According to DFT-r2SCAN, B4 Ba1 Pt6 (P-3m1, #164) has an energy above the ground-state hull of 4 meV/atom, a crystal binding energy relative to isolated atoms of 6.04 eV atom⁻¹, a total density of states (TDOS) at E_F of 0.28 per eV per atom, a bare electronic specific heat coefficient γ of 7.3 mJ/(mol K²), a density of 12.73 g/cm³ and a heat of formation with spin-orbit effects included of -0.472 eV atom⁻¹.

At the DFT-r2SCAN level, Ag1 Al3 Ge2 La3 (P-62m, #189) shows an energy above the ground-state hull of 63 meV/atom, a crystal binding energy relative to isolated atoms of 4.33 eV atom⁻¹, a total density of states (TDOS) at E_F of 0.46 per eV per atom, a bare electronic specific heat coefficient γ of 9.72 mJ/(mol K²) and a density of 5.93 g/cm³.

At the DFT-r2SCAN level, Mn1 Ru2 Ta1 (Fm-3m, #225) shows an energy above the ground-state hull of 0.0 meV/atom, a crystal binding energy relative to isolated atoms of 6.34 eV atom⁻¹, a total density of states (TDOS) at E_F of 0.81 per eV per atom, a bare electronic specific heat coefficient γ of 7.60 mJ/(mol K²), a density of 12.32 g/cm³ and a heat of formation with spin-orbit effects included of -0.399 eV atom⁻¹.

According to DFT-r2SCAN, TaRu3Al2 (P4/mmm) has an energy above the ground-state hull of 52 meV/atom, a crystal binding energy relative to isolated atoms of 6.42 eV atom⁻¹, a total density of states (TDOS) at E_F of 0.32 per eV per atom, a bare electronic specific heat coefficient γ of 4.50 mJ/(mol K²), a density of 10.51 g/cm³ and a heat of formation with spin-orbit effects included of -0.746 eV atom⁻¹.

According to DFT-r2SCAN, In12 La3 Y1 (P4/mmm, #123) has an energy above the ground-state hull of 8 meV/atom, a crystal binding energy relative to isolated atoms of 3.37 eV atom⁻¹, a total density of states (TDOS) at E_F of 0.54 per eV per atom, a bare electronic specific heat coefficient γ of 20.3 mJ/(mol K²) and a density of 7.38 g/cm³.

At the r2SCAN+U+rVV10 level, Cl9 Na1 Tl3 V2 (C2/m, #12) shows an energy above the ground-state hull of 27 meV/atom, a total density of states (TDOS) at E_F of 0.23 per eV per atom, a bare electronic specific heat coefficient γ of 8.0 mJ/(mol K²), a density of 4.74 g/cm³ and a heat of formation with spin-orbit effects included of -1.425 eV atom⁻¹.

At the DFT-r2SCAN level, tantalum diantimonide (TaSb2) (I4/mcm, #140) shows an energy above the ground-state hull of 115 meV/atom, a crystal binding energy relative to isolated atoms of 4.41 eV atom⁻¹, a total density of states (TDOS) at E_F of 0.59 per eV per atom, a bare electronic specific heat coefficient γ of 4.17 mJ/(mol K²), a density of 10.65 g/cm³ and a heat of formation with spin-orbit effects included of -0.062 eV atom⁻¹. In experiments on TaSb2 (C2/m), the Sommerfeld coefficient is 1.2 mJ/(mol K²) (below 10 K, from the heat capacity, on a single crystal).

At the r2SCAN+U level, NiCmO3 (Pnma, #62) shows an energy above the ground-state hull of 15 meV/atom, a total density of states (TDOS) at E_F of 0.25 per eV per atom, a bare electronic specific heat coefficient γ of 0.70 ×10⁻⁴ k_B/K per atom, a density of 10.51 g/cm³, a net magnetisation of 8 μB per formula unit and a heat of formation with spin-orbit effects included of -2.349 eV atom⁻¹.